DFT results

* powellite (CaMoO4), -0.8% biaxial strain in the (100) plane: BEEF-vdW cell volume per atom 13.6 Å^3/atom; vs experimental value: unstrained CaMoO4 (I41/a): volume 12.98 Å³/atom (diffraction)
* CaRuB4 (Cmmm): r2SCAN cell volume per atom 10.1 Å^3/atom
* CsPN2 (Cmce): r2SCAN cell volume per atom 18.2 Å^3/atom
* Ca4NiPt (C2/c): r2SCAN cell volume per atom 27.0 Å^3/atom
* Mg3HfAu4 (P4/mmm): HSE06 cell volume per atom 18.2 Å^3/atom
* BiTeF (P3m1): SevenNet-0+D3(BJ) (machine-learned potential) (remark: doubtful: it relaxed to a cell whose proportions differ from the given one's by over 8%) cell volume per atom 24.5 Å^3/atom
* NaFeUN3 (P2_1/m): r2SCAN cell volume per atom 16.6 Å^3/atom
* Zn3MoN4 (I-42m): LDA cell volume per atom 11.7 Å^3/atom; vs experimental value: Zn3MoN4 (Pmn21): volume 12.33 Å³/atom (295 K, diffraction)